Calculated properties

Crystal; Space group; System; Method; Result; experiment
VNb2N3; #187; Ta incorporated on the Nb sublattice (Ta_Nb) (site 1 of 2), 8.33% Ta doping; r2SCAN; "lattice constant a 2.892 Å; lattice constant c 16.79 Å; mean distance from the doped site to its 6 nearest neighbours 2.200 Å; change in volume per atom -0.003 %"; -
ZrHf2S4Se2; #12; 2D slab, 1 ML; r2SCAN+D3(BJ); cleavage energy 0.33 J/m²; -
AcGa4; I4/mmm; -; r2SCAN; formation energy -0.55 eV per atom; -
HfTa3C4; P4/mmm; -; r2SCAN; formation energy -0.84 eV per atom; -
Ni3Pb2O2; R-3m; -; PBEsol; lowest optical phonon at the zone centre (negative if imaginary) -45.53 cm⁻¹; -
δ-HAlO2; #31; +1.5% isotropic strain within the (001) plane; HSE06; calculated band gap 7.65 eV; -
Nb2TaVC4; #119; -; PBEsol; bulk modulus 324 GPa; -
Nb2SnC MAX phase; P63/mmc; -; PET-OMAD, quasi-harmonic to first order (on a structure that the potential relaxed and DFT didn't); "mean linear thermal expansion at 300 K by a learned potential 7.7 10⁻⁶/K; thermal expansion along a at 300 K by a learned potential 6.4 10⁻⁶/K; thermal expansion along b at 300 K by a learned potential 6.4 10⁻⁶/K; thermal expansion along c at 300 K by a learned potential 10.3 10⁻⁶/K"; linear thermal expansion coefficient = 9.3 10⁻⁶/K (average over a and c axes, high-temperature diffraction), linear thermal expansion coefficient = 6.6 10⁻⁶/K (powder, in the basal plane, 298 to 1073 K, high-temperature X-ray diffraction), linear thermal expansion coefficient = 14.5 10⁻⁶/K (powder, along c, 298 to 1073 K, high-temperature X-ray diffraction)
Ti6Sr7GeO21; #148; -; r2SCAN; formation energy -3.32 eV per atom; -
Cs2PoF6; #12; -; HSE06; calculated band gap 6.52 eV; -
CoAs2O6; P-31m; -; r2SCAN+U; "largest atomic moment 2.68 μB; magnetisation 0.00 T; lead of parallel spins over the best other order -5 meV per magnetic atom"; ordered moment = 2.66 μB (for Co, low-temperature neutron powder diffraction)
NiHfBC; #129; -; r2SCAN; "energy above competing phases 32 meV/atom; states at Fermi level 0.49 per eV per atom"; -